Simulation summary

Compound & Symmetry & System & measured & Functional & Remark & Result \\
\hline
Ni8Pt6Zn & P-1 & - & - & r2SCAN & - & product of resistivity and electron mean free path along the least favourable axis 12.7 ×10⁻¹⁶ Ω m²; spin polarization of the current 57 % \\
monoclinic HgN$_2$I$_2$ & C2/m & - & - & r²SCAN+rVV10 & - & nitrogen electric field gradient (V$_{zz}$) -11.5 ×10²¹ V/m²; η of the EFG at N 0.00; magnitude of C$_Q$(N) 5.70 MHz; N NQR frequency ν$_{NQR}$ (highest line) 4.28 MHz; iodine electric field gradient (V$_{zz}$) -12.0 ×10²¹ V/m²; η of the EFG at I 0.78 \\
orthorhombic Sn$_2$IrLa & Cmcm & - & - & r2SCAN & - & ε$_2$ at 3 eV excluding the intraband (Drude) term 11; ε$_2$ at 5 eV excluding the intraband (Drude) term 8.9 \\
tetragonal Mo$_2$SrO$_7$ & P4/mbm & - & - & r2SCAN & - & net magnetic moment μ 0.00 μ_B/atom \\
Rb2WSe4 & Pnma & - & - & r²SCAN and r²SCAN+rVV10 & - & ε$_∞$ 4.67; ionic contribution to the dielectric constant 2.76; refractive index (RI) 2.16; Δn 0.103; normal-incidence reflectance below the band gap 0.135; electronic polarizability 30.3 Å³ per formula unit \\
triclinic LiMnO$_5$As & P$\bar{1}$ & - & - & r²SCAN+U & - & stiffness matrix element C$_{44}$ 89.0 GPa; stiffness matrix element C$_{55}$ 80.5 GPa; stiffness matrix element C$_{66}$ 51.1 GPa; stiffness matrix element C$_{14}$ 11.5 GPa; stiffness matrix element C$_{15}$ 20.3 GPa; stiffness matrix element C$_{16}$ -29.6 GPa \\
ZrNCl monolayer supported on Au (111) & - & - & - & r²SCAN+rVV10 & - & rigid work of separation 0.361 J/m²; interlayer spacing at the contact 3.247 Å; WF of the contact 5.328 eV; shift of the vacuum level caused by the 2D overlayer -0.493 eV \\
orthorhombic PdPS & Pbcn & - & density 5.23 g/cm³ (PdPS type, 298 K, X-ray density) & r²SCAN+rVV10 & - & ρ 5.18 g/cm3; energy above the lowest-energy combination of other phases -60 meV atom⁻¹; energy of cohesion 4.20 eV per atom \\
Ag2CdSiSe3S & Cm & Se vacancy, site 2a at 0.67 0 0.24, in the growth that favours it most & - & r²SCAN+rVV10 with HSE06 band edges & - & midgap formation energy 1.73 eV \\
orthorhombic Cu$_2$Rb$_2$Cl$_5$ & Ima2 & - & - & r²SCAN+U+rVV10 & - & nearest-neighbour Cu–Cl distance 2.26 Å; nearest-neighbour Rb–Cl distance 3.13 Å \\
hexagonal CuSrP (10$\bar{1}$2) & P6$_3$/mmc & CuP termination above 2 Sr & - & r2SCAN & - & E$_{surf}$ 0.85 J/m² \\
MnAl2Se3S & P1 & - & - & r2SCAN & - & F$_{vib}$(50 K) 39 meV atom⁻¹; F$_{vib}$(100 K) 35 meV atom⁻¹; F$_{vib}$(200 K) 18 meV atom⁻¹; F$_{vib}$(298 K) -10 meV atom⁻¹; F$_{vib}$(600 K) -135 meV atom⁻¹; F$_{vib}$(1000 K) -359 meV atom⁻¹ \\
tetragonal IrRu$_2$Hf$_3$ & P4/mmm & - & - & PBEsol & - & V/N 16.7 Å³/atom \\
orthorhombic Bi$_6$Sr$_5$Ba$_5$ & Amm2 & - & - & r²SCAN+rVV10 & - & net magnetic moment μ 0.12 μ_B/atom \\
rhombohedral Sn$_5$Mg$_2$S$_5$Se$_2$ & R3m & -0.8% (10$\bar{1}$0) biaxial strain & - & PBEsol & - & V/N 22.6 Å³/atom \\
tetragonal Pd$_2$VNb & P4/mmm & - & - & r2SCAN & - & occupation n_4d per Nb atom 4.2; niobium 4d band centre (filled states only, Fermi level at zero) -2.28 eV; occupation n_3d per V atom 3.8; vanadium 3d band centre (filled states only, Fermi level at zero) -1.75 eV; occupation n_4d per Pd atom 9.2; palladium 4d band centre (filled states only, Fermi level at zero) -3.79 eV \\
ZnGa2Te2S2 & P1 & - & - & r²SCAN + SOC & - & n$_i$ at 900 K 8.4e+14 cm^-3 \\
monoclinic AuSbO$_4$ & C2/c & - & - & r2SCAN & doubtful: two programs disagree under PBEsol & direction-averaged CLTE at room temperature 5.996 10⁻⁶/K \\
trigonal Zn$_2$KCsAs$_2$ & P$\bar{3}$m1 & - & - & BLYP & - & min. optical phonon freq. at Γ (imag. as negative) 35.40 1/cm \\
tetragonal AlGa$_4$In$_3$Sr$_2$ & P$\bar{4}$m2 & - & - & r2SCAN & - & magnitude of C$_Q$(Al) 6.35 MHz; Al NQR frequency ν$_{NQR}$ (highest line) 1.91 MHz \\
orthorhombic Zn$_2$CoZr & Cmcm & - & - & r2SCAN & - & product of resistivity and electron mean free path along the least favourable axis 20.0 ×10⁻¹⁶ Ω m² \\
TiAl3-type Ga$_3$Ta & - & - & - & HSE06 + SOC & - & n$_i$ at room temperature 3.7e+20 cm^-3; n$_i$ at 600 K 4.5e+20 cm^-3; n$_i$ at 900 K 5.6e+20 cm^-3 \\
Sc5CAs2 & Pbam & - & - & r2SCAN & - & carbon electric field gradient (V$_{zz}$) 1.86 ×10²¹ V/m²; η of the EFG at C 0.60; arsenic electric field gradient (V$_{zz}$) -6.93 ×10²¹ V/m²; η of the EFG at As 0.86; magnitude of C$_Q$(As) 52.1 MHz; As NQR frequency ν$_{NQR}$ (highest line) 29.1 MHz \\
L12 Pt$_3$Ti & Pm$\bar{3}$m & Ir-for-Ti substitution, substitution level 1/8 & - & r2SCAN & - & substitution energy E$_{sub}$ 4.42 eV \\
orthorhombic TeI$_3$Cl (101) & Pmn2$_1$ & - & - & r²SCAN+rVV10 & - & E$_{surf}$ 0.14 J/m² \\
antifluorite Li$_2$S & Fm$\bar{3}$m & - & volume 15.62 Å³/atom (diffraction) & PBEsol+D3 & - & V/N 14.8 Å³/atom \\
tetragonal IrRhBaSi$_2$ & I$\bar{4}$m2 & - & - & PBEsol & - & min. optical phonon freq. at Γ (imag. as negative) 99.21 1/cm; ρ$_{ph}$(300 K) in the ab plane 27.61 μΩ cm; phonon-limited electrical resistivity ρ$_c$ at room temperature 11.12 μΩ cm; λ 0.179; electron MFP at room temperature 15.07 nm \\
tetragonal BaSe$_3$ & P$\bar{4}$2$_1$m & Br-for-Se substitution, reduced coordinates (0.19, 0.69, 0.48), position 4e & - & r²SCAN+rVV10 with HSE06 band edges & - & no-phonon line energy for electron trapping by the defect in charge state +1 1.13 eV; E$_{rel}$ (e⁻ capture at q = +1) 0.74 eV; mean energy of the phonons coupled to electron capture by a center of charge +1 15 meV; Huang–Rhys factor S (lower bound, electron capture, q = +1) 48.0; classical CC-diagram barrier to nonradiative electron trapping by a defect of charge +1 0.05 eV \\
tetragonal AlAg$_3$Sc$_4$ & P4/mmm & - & - & r2SCAN & metallic, and in good metals electrons carry most of the heat & bulk/shear modulus ratio 2.39; speed of longitudinal sound waves 4.94 km/s; transverse wave speed c$_T$ 2.56 km/s; Debye sound velocity v$_D$ 2.87 km/s; Debye temperature (Θ$_D$) 315 K; κ$_{ph}$,min 0.76 W/m-K \\
tetragonal Ga$_2$Ru$_2$BaB & P4/mmm & - & - & r2SCAN & - & CIE L* 69; CIELAB a* (+ red, − green) 3; CIELAB b* -2; metric chroma C*$_{ab}$ 4 \\
orthorhombic ZnSrO$_2$ & Pnma & F-for-O substitution, Wyckoff position 4c at (0.26, 0.25, 0.46), growth conditions giving the defect its lowest formation energy & - & r²SCAN with HSE06 band edges & - & midgap formation energy 0.41 eV \\
KZn2(BO3)Cl2 & R32 & electrons & - & HSE06 + SOC & - & Seebeck coefficient at 600 K and a carrier concentration of 1e+18 cm⁻³ -492 uV/K; Seebeck coefficient at 600 K and a carrier concentration of 1e+19 cm⁻³ -297 uV/K; Seebeck coefficient at 600 K and a carrier concentration of 1e+20 cm⁻³ -123 uV/K \\